Simulation summary

Calculations on monoclinic BaSrRuCdO6 (Cm, #8) with PBEsol+DMFT yield a largest lasting moment of a d shell in the paramagnet of 1.479 μB and a largest instantaneous moment of a d shell of 2.121 μB.

Calculations on monoclinic C3H9ClSi (P2_1/m, #11) with r2SCAN+rVV10 yield a volume of 10.8 Å³ per atom. In experiments on it, the volume is 11.72 Å³/atom (157 K, diffraction).

Calculations on orthorhombic CdSnSBr2 (Cmcm, #63) with r2SCAN+rVV10 shifted to the HSE06 gap yield an onset of direct absorption at 1 per μm of 3.23 eV, a computed onset above band gap of 0.24 eV, an onset of direct absorption at 10 per μm of 3.71 eV, a direct absorption at 589 nm of 0.00 per μm and an efficiency of an ideal solar cell 0.5 μm thick by direct absorption of 2.7 %.

With HSE06 + spin-orbit coupling, we obtain for n-type conduction in orthorhombic AuAsTe (Pca2_1, #29) a highest power factor over relaxation time (with a coefficient of at least 100 microvolt per K, 300 K) of 6.2 ×10¹⁰ W/(m K² s) and a highest power factor over relaxation time (with a coefficient of at least 100 microvolt per K, 600 K) of 29 ×10¹⁰ W/(m K² s).

With DFT-r2SCAN, we obtain for Li2Ba2UO6 (R-3m) a hole mass (in the ab plane) of 4.7 m_e and a hole mass (along c) of 9.4 m_e.

With HSE06+D3, we obtain for monoclinic C6F4I2 (P2_1/c, #14) (+2% (001) biaxial strain) a computed band gap of 3.98 eV.

With HSE06 + spin-orbit coupling, we obtain for In0.3125Al0.6875N/In0.25Ga0.75N on In0.375Ga0.625N(0001) an electron barrier from the first layer into the second of -0.533 eV, a computed first layer's gap of 2.948 eV and a computed second layer's gap of 2.187 eV.

Calculations on fluorine on the selenium site in orthorhombic Cd4Te3Se (Pmm2, #25) with r2SCAN+rVV10 with HSE06 band edges yield a zero phonon line (hole capture at charge -1) of 0.83 eV, a relaxation energy (hole capture at charge -1) of 0.37 eV, a mean phonon energy (hole capture at charge -1) of 15 meV, a lower bound on the Huang Rhys factor (hole capture at charge -1) of 24.9, a classical barrier to nonradiative capture (hole capture at charge -1) of 0.14 eV and an emission peak if radiative (hole capture at charge -1) of 0.46 eV.

With r2SCAN with HSE06 band edges, we obtain for Ho on Pb's site in pre-perovskite PbTiO3 (I4/m) (remark: further charges may be stable; 4f levels left out) a transition level above valence band (+1/0) of 3.37 eV.

With DFT-r2SCAN, we obtain for tetragonal SrNiCuSi2 (I-4m2, #119) a wavelength (dip in reflectance) of 530 nm and a reflectance (dip in reflectance) of 33 %.

Calculations on Sr3MgPtO6 (R-3c) with DFT-r2SCAN yield a bulk modulus of 119 GPa.

Calculations on NZP-type RbTi2(PO4)3 with DFT-r2SCAN yield a computed least direct gap of 3.20 eV.

With rev-vdW-DF2, we obtain for montroydite (HgO) (Pnma) an onset of strong absorption (10 per μm) of 2.461 eV, a reflectance at 589 nm of 23.84 %, a refractive index at 589 nm of 2.882, an extinction coefficient at 589 nm of 0.260, a refractive index at 193 nm of 2.062 and an extinction coefficient at 193 nm of 1.205. As measured, HgO (Pnma) has a refractive index of 2.37 (yellow).

Calculations on tetragonal BaMg2Ga (P4/nmm, #129) with DFT-r2SCAN yield a states at the Fermi level of 0.55 per eV per atom.

With DFT-r2SCAN, we obtain for rhombohedral PdRuF6 (R-3, #148) a lowest optical phonon at the zone centre (negative if imaginary) of -857.2 cm⁻¹.

Calculations on rhombohedral CsNbF6 (R-3m, #166) with DFT-PBEsol (remark: without LO-TO splitting) yield a top optical phonon of 660 cm⁻¹.